Crystal, Symmetry, System, Theory, Remark, Result, experiment
AgF2H, #166, "biaxial ε_∥ = +1%, (0001) plane", DFT-HSE06, -, calculated bandgap 3.49 eV, -
Hf2S3, C2/m, (001) surface, DFT-r2SCAN, -, work function 3.14 eV, -
CaIn2S4 (calcium indium sulfide), #97, -, GAM, doubtful: it includes the strain energy of another functional's geometry, enthalpy of formation -0.72 eV atom⁻¹, -
Tl2MgCrF6, #139, -, DFT-HSE06, -, magnitude of the largest Cr magnetic moment within atomic spheres 3.16 μB, -
BiCm3Ru4O14, #5, -, DFT-r2SCAN, -, enthalpy of formation -2.02 eV atom⁻¹, -
Ca2LaP2, #166, -, HSE06+D3(BJ), -, lowest q = 0 optical phonon frequency ν_opt (minus sign if imaginary) 105.0 cm⁻¹, -
Zr2TiS6, #12, -, r2SCAN+rVV10, -, ΔE_hull 19 meV per atom; cohesive energy E_c 5.61 eV atom⁻¹; density 3.59 g cm⁻³, -
YRu2Ga2C, #123, -, DFT-r2SCAN, -, unscreened plasma frequency 4.04 eV; √⟨v_F²⟩ 4.40 ×10⁵ m/s; product of electrical resistivity ρ and carrier mean free path λ 14.1 ×10⁻¹⁶ Ω m²; smallest principal plasma frequency 3.98 eV; largest intraband plasma frequency 4.17 eV; ρ_0λ along the best axis 13.8 ×10⁻¹⁶ Ω m², -
Ca2CoCuN2, Pmmm, "neutral N vacancy (next to 2 Co), 24-atom cell", PBEsol+DMFT, -, maximum dynamically screened moment of a d shell in the paramagnetic state 1.684 μB; max. d-shell μ_inst 1.895 μB, -
LaY3S4, #65, -, DFT-r2SCAN, -, L* (CIELAB colour) 83; CIELAB a* 3; CIE b* 28; C* 28, -
Hf2MnRh, Fm-3m, "(110) surface, 6.7 Å film", DFT-HSE06, -, calculated bandgap 0.00 eV, -
Ca2Fe2O7, #74, -, r2SCAN+U, -, vibrational contribution to the free energy at 50 K 64 meV per atom; vibrational contribution to the free energy at 100 K 63 meV per atom; vibrational contribution to the free energy at 200 K 55 meV per atom; vibrational contribution to the free energy at 298 K 40 meV per atom; vibrational contribution to the free energy at 600 K -44 meV per atom; vibrational contribution to the free energy at 1000 K -211 meV per atom, -
Ba3In2Sb4, C2/m, -, MACE-MPA-0 (machine-learned potential), -, θ_D from elastic constants 148.8 K, -
TiTaFe2, Fm-3m, -, DFT-r2SCAN, -, shear modulus G 91.4 GPa; Young's modulus E 233 GPa; Poisson's coefficient ν 0.27; density 10.3 g cm⁻³; bulk modulus under hydrostatic loading 170 GPa; universal anisotropy index (5G_V/G_R + K_V/K_R − 6) 0.06, -
LaCo2SiGe, #107, -, DFT-PBEsol, -, DOS near E_F (about ±0.2 eV) 0.801 states/eV per atom; modulus of rigidity (Hill average) 73.92 GPa; E_VRH 185.9 GPa; elastic constant C11 227.4 GPa; elastic constant C12 80.66 GPa; elastic constant C13 98.60 GPa, -
SrRhZnSn2, #129, -, DFT-r2SCAN, -, bare conduction-electron plasma energy E_p 4.59 eV; minimum unscreened plasma energy over polarizations 3.41 eV; lowest-energy plasmon 12.06 eV; localized surface plasmon resonance quality factor −ε_1/ε_2 at 633 nm 0.13; solar absorptance at zero transmittance 40 %; daylight transmission at 10 nm thickness 28 %, -
Co2Al9(101) [P21/c] deposited on YSi2(10-11) [P6/mmm], -, -, r2SCAN+rVV10, -, minimum distance across the interface d_min 2.14 Å; work function of the film minus that of the substrate 0.0515 eV, -
Rb2Zn3PdF12, #166, -, DFT-HSE06, -, calculated bandgap 2.66 eV, -
AlVO4 (aluminum vanadate), #2, "N_O, Wyckoff position 2i (0.16, 0.37, 0.67)", r2SCAN with HSE06 band edges, further charges may be stable, photoluminescence linewidth at 300 K for recombination of a conduction-band electron with the defect in charge state 0 0.70 eV, -
Ca2SbF, Cmce, -, r2SCAN+rVV10, -, cell volume per atom 24.8 Å³/atom, -
β-lithium metatitanate, -, -, DFT-r2SCAN, -, vibrational contribution to the free energy at 50 K 72 meV per atom; vibrational contribution to the free energy at 100 K 71 meV per atom; vibrational contribution to the free energy at 200 K 65 meV per atom; vibrational contribution to the free energy at 298 K 53 meV per atom; vibrational contribution to the free energy at 600 K -21 meV per atom; vibrational contribution to the free energy at 1000 K -173 meV per atom, -
MgFeCr4O8, #8, -, r2SCAN+U and HSE06, signs depend on the cell's orientation, piezo coefficient d31 -0.7 pC/N; piezo coefficient d32 -0.2 pC/N; piezo coefficient d33 0.9 pC/N; piezo coefficient d35 1.1 pC/N, -
YSi2, P6/mmm, -, DFT-HSE06, -, cell volume per atom 18.9 Å³/atom, volume = 17.71 Å³/atom (diffraction)
"AgNbO3/LaGaO3, pseudomorphic on AgNbO3(001)", -, -, a dielectric-dependent hybrid + SOC, this method failed a lab check: barrier for electrons, E_c(second layer) - E_c(first layer) 2.559 eV, -